First-principles data

Crystal, Symmetry, Case, experimental value, Functional, Mean atomic volume [Å^3/atom]
Mg4MnSe5, No. 12, -, -, r2SCAN meta-GGA, 20.4
Na2LiO3, No. 8, -, -, r2SCAN meta-GGA, 12.5
Zr2Rh12P7, No. 147, -, -, r2SCAN meta-GGA, 14.1
HfVW2, No. 216, -, -, PET-OMAD-S (machine-learned potential), 16.0
C7H8BNO2, No. 19, -, -, r2SCAN+rVV10, 8.8
Sr3B2N4, P212121, -, -, r2SCAN meta-GGA, 16.3
U3ReO12, Im-3m, +0.75% biaxial strain in the (110) plane, -, PET-OMat-S (machine-learned potential), 17.2
Sr2FeRuO6, P1, -, -, r2SCAN meta-GGA, 12.0
Ni2MoGe2Si4, No. 21, -, -, PET-OMat-S (machine-learned potential), 14.2
SrPtGe3, No. 107, -, -, r2SCAN meta-GGA, 20.6
Ti6BAs2, No. 189, -, -, r2SCAN meta-GGA, 14.8
MoNi2Si2, No. 139, -, -, WC, 12.4
ZrTi5N6, No. 12, -, -, r2SCAN meta-GGA, 9.9
PbO2, No. 12, -, PbO2 (P42/mnm): volume 13.88 Å³/atom (diffraction), DFT (PBEsol), 14.7
Y3Au4Al7, C2/m, -, -, r2SCAN meta-GGA, 19.0
Ca2Pd5Au2In, P4/mbm, -, -, r2SCAN meta-GGA, 19.0
TlPb2InBr6, R3, -, -, r2SCAN+rVV10, 36.6
CuCrTe2, No. 166, -, -, PET-OMat-S (machine-learned potential), 27.4
Mn2CoGa3, P4/mmm, -, -, r2SCAN meta-GGA, 13.3
NaTlPbCl6, No. 163, -, -, r2SCAN+rVV10, 27.9
Ta2MoAu, No. 123, -, -, r2SCAN meta-GGA, 17.1
L12 Ni3Ge, No. 221, -, -, LAK, 11.6
RbBeP, No. 12, -, -, r2SCAN+rVV10, 24.2
TaB2, No. 59, -, TaB2 (P6/mmm): volume 8.90 Å³/atom (diffraction), TM, 10.3
In2CS, No. 122, -, -, PBEsol+D3, 20.4
Ba3Hf2O7, No. 139, -0.75% biaxial strain in the (100) plane, -, DFT (PBEsol), 15.4
Zr3GeB, No. 63, -, -, r2SCAN meta-GGA, 18.3
padmaite (BiPdSe), -, -, -, r2SCAN meta-GGA, 22.9
Ca3V2O7, No. 139, -, -, DFT (PBEsol), 11.2
C14H8N6S2, No. 2, -, -, r2SCAN+rVV10, 10.7
TlPbSe2, C2/m, -, -, r2SCAN+rVV10, 29.4
Co2RhAl3, P4/mmm, -, -, r2SCAN meta-GGA, 12.0